triclinic NiO2F2 (P-1, #2) by vdW-DF => mean atomic volume 12.1 A^3/atom
hexagonal Ni7Mo (P-6m2, #187) by r²SCAN => mean atomic volume 11.0 A^3/atom
PbSe2 (Pa-3) by PBEsol => mean atomic volume 30.4 A^3/atom
rhombohedral ordered In0.2Al0.8N (R-3m, #166), +0.8% (0001) biaxial strain by PET-OMat-S+D3(BJ) (machine-learned potential) => mean atomic volume 9.2 A^3/atom
tetragonal Al3Ru2Cd (P4/mmm, #123) by PBEsol => mean atomic volume 14.8 A^3/atom
MgLaNi2In2 (P-3m1) by PBEsol => mean atomic volume 20.0 A^3/atom
monoclinic VAc2CaO6 (P2_1/c, #14) by r²SCAN+U => mean atomic volume 14.0 A^3/atom
trigonal platinum diselenide (PtSe2) (P-3m1, #164) by PBE (remark: it relaxed far from the starting structure) => mean atomic volume 26.4 A^3/atom; vs measured: volume 20.18 Å³/atom (diffraction)